Mg2GdLi (I4/mmm) / PET-OMat-S (machine-learned potential) (remark: doubtful) / Voigt–Reuss–Hill shear modulus 9.62 GPa / VRH-averaged elastic modulus E 25.87 GPa / highest Gamma-point phonon wavenumber of the calculated cell 254.9 1/cm / isotropic Poisson ratio (VRH) 0.345 / isotropic aggregate V_P 3.393 km s⁻¹ / isotropic aggregate V_S 1.652 km s⁻¹
cubic GaSb, at 4 GPa / PBEsol / Voigt–Reuss–Hill shear modulus 33.24 GPa / VRH-averaged elastic modulus E 86.25 GPa / single-crystal elastic constant C11 100.9 GPa / single-crystal elastic constant C12 55.97 GPa / single-crystal elastic constant C44 43.24 GPa; vs lab value: GaSb (F-43m) at ambient pressure: shear modulus 34.2 GPa (isotropic average of measured elastic constants), C12 40.23 GPa (single crystal, 300 K); GaSb (cubic, F-43m) at ambient pressure: Young's modulus 76 GPa (298 K), C11 88.4 GPa (single crystal); GaSb (zincblende, F-43m) at ambient pressure: C44 43.3 GPa (single crystal)
La2CoGa8 (P4/mmm) / MACE-MPA-0 (machine-learned potential) / Voigt–Reuss–Hill shear modulus 45.28 GPa / VRH-averaged elastic modulus E 110.3 GPa / single-crystal elastic constant C11 129.4 GPa / single-crystal elastic constant C12 30.92 GPa / single-crystal elastic constant C13 37.31 GPa / single-crystal elastic constant C33 116.7 GPa
SeOI2 (Pmmn) / LDA / Voigt–Reuss–Hill shear modulus 15.44 GPa / VRH-averaged elastic modulus E 38.77 GPa / isotropic Poisson ratio (VRH) 0.256
VO2 (Fm-3m) / PET-OMat-S (machine-learned potential) / Voigt–Reuss–Hill shear modulus 131.6 GPa / VRH-averaged elastic modulus E 338.2 GPa / single-crystal elastic constant C11 599.5 GPa / single-crystal elastic constant C12 94.27 GPa / single-crystal elastic constant C44 82.33 GPa / isotropic Poisson ratio (VRH) 0.285
antiperovskite Y3SnC / PET-OMAD-S (machine-learned potential) / Voigt–Reuss–Hill shear modulus 66.01 GPa / VRH-averaged elastic modulus E 157.3 GPa / single-crystal elastic constant C11 190.0 GPa / single-crystal elastic constant C12 32.47 GPa / single-crystal elastic constant C44 58.64 GPa / isotropic Poisson ratio (VRH) 0.192
Ti3Mo2WB6 (C2) / MACE-MPA-0 (machine-learned potential) / Voigt–Reuss–Hill shear modulus 195.9 GPa / VRH-averaged elastic modulus E 482.1 GPa / isotropic Poisson ratio (VRH) 0.231 / isotropic aggregate V_P 8.502 km s⁻¹ / isotropic aggregate V_S 5.031 km s⁻¹ / Debye temperature derived from elastic moduli 759.0 K
BaSrMo2O8 (I-4m2) / LDA+U / Voigt–Reuss–Hill shear modulus 17.93 GPa / VRH-averaged elastic modulus E 49.55 GPa / single-crystal elastic constant C11 127.6 GPa / single-crystal elastic constant C12 28.42 GPa / single-crystal elastic constant C13 40.22 GPa / single-crystal elastic constant C33 160.8 GPa
MoNi4 (R-3m), on the lattice of MoPd4 / EAM (force field) / Voigt–Reuss–Hill shear modulus 15.72 GPa / VRH-averaged elastic modulus E 43.75 GPa / single-crystal elastic constant C11 100.8 GPa / single-crystal elastic constant C12 59.41 GPa / single-crystal elastic constant C13 47.60 GPa / single-crystal elastic constant C33 95.63 GPa; vs lab value: Ni0.8Mo0.2 (alloy, Fm-3m): Young's modulus 189 GPa (film, electrodeposited, 29 wt% Mo, about 6 nm grains, nanoindentation)
Cd4SnSe5 (I4/mmm) / MACE-MPA-0 (machine-learned potential) / Voigt–Reuss–Hill shear modulus 23.72 GPa / VRH-averaged elastic modulus E 61.96 GPa / single-crystal elastic constant C11 84.07 GPa / single-crystal elastic constant C12 41.06 GPa / single-crystal elastic constant C13 35.32 GPa / single-crystal elastic constant C33 87.88 GPa
Co2Ag3Al2 (C2/m) / MACE-MPA-0 (machine-learned potential) / Voigt–Reuss–Hill shear modulus 37.85 GPa / VRH-averaged elastic modulus E 101.4 GPa / isotropic Poisson ratio (VRH) 0.339 / isotropic aggregate V_P 4.408 km s⁻¹ / isotropic aggregate V_S 2.175 km s⁻¹ / Debye temperature derived from elastic moduli 296.9 K
rock salt YN / LDA / Voigt–Reuss–Hill shear modulus 133.8 GPa / VRH-averaged elastic modulus E 321.2 GPa / single-crystal elastic constant C11 367.8 GPa / single-crystal elastic constant C12 84.31 GPa / single-crystal elastic constant C44 128.7 GPa / isotropic Poisson ratio (VRH) 0.201
MnNi2Ga3 (P4/mmm) / MACE-MPA-0 (machine-learned potential) (remark: not the ground state) / Voigt–Reuss–Hill shear modulus 33.26 GPa / VRH-averaged elastic modulus E 91.53 GPa / single-crystal elastic constant C11 153.3 GPa / single-crystal elastic constant C12 102.4 GPa / single-crystal elastic constant C13 119.5 GPa / single-crystal elastic constant C33 124.2 GPa
TaIr2 (Fd-3m), on the lattice of TaCo2 / SevenNet-l3i5 (machine-learned potential) / Voigt–Reuss–Hill shear modulus 206.8 GPa / VRH-averaged elastic modulus E 558.2 GPa / single-crystal elastic constant C11 766.9 GPa / single-crystal elastic constant C12 542.7 GPa / single-crystal elastic constant C44 311.4 GPa / isotropic Poisson ratio (VRH) 0.349
V2ZrTiN4 (Cmmm) / PET-MAD-S 1.6 (machine-learned potential) (remark: not the ground state) / Voigt–Reuss–Hill shear modulus 134.5 GPa / VRH-averaged elastic modulus E 347.5 GPa / isotropic Poisson ratio (VRH) 0.292 / isotropic aggregate V_P 8.531 km s⁻¹ / isotropic aggregate V_S 4.621 km s⁻¹ / Debye temperature derived from elastic moduli 717.6 K
Fe4AsP3Te4 (P1) / MACE-MPA-0 (machine-learned potential) / Voigt–Reuss–Hill shear modulus 74.86 GPa / VRH-averaged elastic modulus E 163.7 GPa / highest Gamma-point phonon wavenumber of the calculated cell 315.0 1/cm / energy of mixing ΔE_mix (reference states: FePTe and FeAsTe, both in space group P21/c) 2.817 meV atom⁻¹ / isotropic Poisson ratio (VRH) 0.093 / isotropic aggregate V_P 4.719 km s⁻¹
Ga2In4As3Sb3 (P3m1) / r2SCAN / Voigt–Reuss–Hill shear modulus 27.16 GPa / VRH-averaged elastic modulus E 69.05 GPa / single-crystal elastic constant C11 88.49 GPa / single-crystal elastic constant C12 30.43 GPa / single-crystal elastic constant C13 27.73 GPa / single-crystal elastic constant C33 105.2 GPa
Rb2TeCl4I2 (I4/m), on the lattice of Cs2TeCl4I2 / PET-OMat-S (machine-learned potential) / Voigt–Reuss–Hill shear modulus 2.61 GPa / VRH-averaged elastic modulus E 6.17 GPa / single-crystal elastic constant C11 6.24 GPa / single-crystal elastic constant C12 0.44 GPa / single-crystal elastic constant C13 2.08 GPa / single-crystal elastic constant C33 8.61 GPa
LaBiO4 (C2/c) / MACE-MPA-0 (machine-learned potential) / Voigt–Reuss–Hill shear modulus 47.78 GPa / VRH-averaged elastic modulus E 125.0 GPa / isotropic Poisson ratio (VRH) 0.308 / isotropic aggregate V_P 4.801 km s⁻¹ / isotropic aggregate V_S 2.529 km s⁻¹ / Debye temperature derived from elastic moduli 339.4 K
GdHfN2 (R-3m) / PET-OMat-S (machine-learned potential) / Voigt–Reuss–Hill shear modulus 138.3 GPa / VRH-averaged elastic modulus E 334.1 GPa / single-crystal elastic constant C11 366.9 GPa / single-crystal elastic constant C12 94.68 GPa / single-crystal elastic constant C13 109.5 GPa / single-crystal elastic constant C33 355.3 GPa
SrPbV2O8 (P-3) / PET-MAD-S 1.6+D3(BJ) (machine-learned potential) / Voigt–Reuss–Hill shear modulus 20.27 GPa / VRH-averaged elastic modulus E 49.27 GPa / single-crystal elastic constant C11 43.73 GPa / single-crystal elastic constant C12 1.33 GPa / single-crystal elastic constant C13 34.55 GPa / single-crystal elastic constant C33 108.8 GPa
BaCdCu4O6 (C2/m) / MACE-MPA-0 (machine-learned potential) / Voigt–Reuss–Hill shear modulus 26.87 GPa / VRH-averaged elastic modulus E 73.18 GPa / highest Gamma-point phonon wavenumber of the calculated cell 565.8 1/cm / isotropic Poisson ratio (VRH) 0.362 / isotropic aggregate V_P 4.544 km s⁻¹ / isotropic aggregate V_S 2.115 km s⁻¹
Au7Mn2 (P-31m) / SevenNet-l3i5 (machine-learned potential) (remark: not the ground state) / Voigt–Reuss–Hill shear modulus 11.66 GPa / VRH-averaged elastic modulus E 33.71 GPa / single-crystal elastic constant C11 104.9 GPa / single-crystal elastic constant C12 86.88 GPa / single-crystal elastic constant C13 108.4 GPa / single-crystal elastic constant C33 187.1 GPa
Hf3PdCoAuAl3 (P-6) / PET-OMat-S (machine-learned potential) / Voigt–Reuss–Hill shear modulus 54.62 GPa / VRH-averaged elastic modulus E 144.2 GPa / single-crystal elastic constant C11 210.9 GPa / single-crystal elastic constant C12 78.58 GPa / single-crystal elastic constant C13 119.5 GPa / single-crystal elastic constant C33 147.8 GPa